Calculated properties

cooperite (platinum(II) sulfide), -1% uniaxial strain along [100] by hybrid DFT (HSE06) => calculated band gap 1.63 eV; vs observed: unstrained PtS (P42/mmc): band gap 0.64 eV (thermal gap)
SrAg₂Ga (R-3m) by DFT-PBEsol => lowest optical phonon at the zone centre (negative if imaginary) 46.89 cm⁻¹
MgAl2GeN4 (I-42m) by N12 => shear modulus (Hill average) 107.3 GPa, Young's modulus (Hill average) 270.5 GPa, elastic constant C11 277.1 GPa, elastic constant C12 134.9 GPa, elastic constant C13 156.2 GPa
CaZnSi₂O₆ (C2/c) by r2SCAN shifted to the HSE06 gap => refractive index at long wavelengths 1.64, electronic permittivity 2.69, refractive index at 589 nm 1.65, birefringence at long wavelengths 0.045, birefringence at 589 nm 0.047, Abbe number 68; vs observed: refractive index 1.72 (powder, at 589 nm, middle principal value, optical microscopy)
vanadium dioxyfluoride (Cc) by DFT (r2SCAN) => elastic constant (C11) 57.6 GPa, elastic constant (C12) -13.8 GPa, elastic constant (C13) 22.0 GPa, elastic constant (C22) 73.0 GPa, elastic constant (C23) 15.8 GPa, elastic constant (C33) 133 GPa
S₂As₂O₉ (P2₁/c), at 1 GPa by r2SCAN+D3(BJ) (remark: without LO-TO splitting) => top optical phonon 1309 cm-1
Sr₂IrPdIn₄ (Amm2) by DFT (r2SCAN) => bulk modulus 56 GPa
AgPdCrO₄ (Imma) by r2SCAN+U => hole mass (along b) 4.4 m_e, hole mass (along c) 4.6 m_e, hole mass (along a) 11 m_e
C₄H₁₂Cl₄FeN (Pma2) by r2SCAN+rVV10 shifted to the HSE06 gap => refractive index at 589 nm (along a) 1.69, refractive index at 589 nm (along b) 1.66, refractive index at 589 nm (along c) 1.68
RbCeAgSe₃ (Cmcm) by hybrid DFT (HSE06) => calculated least direct gap 1.78 eV, calculated band gap with spin-orbit coupling 1.43 eV, calculated least direct gap with spin-orbit coupling 1.59 eV
Ba₃Au₄Al₄ (I-43m) by DFT (r2SCAN) => permittivity at 633 nm (ε1) -3.9, permittivity at 633 nm (ε2) 13
MnUSe4 (P2/m) by hybrid DFT (HSE06) => calculated band gap 0.00 eV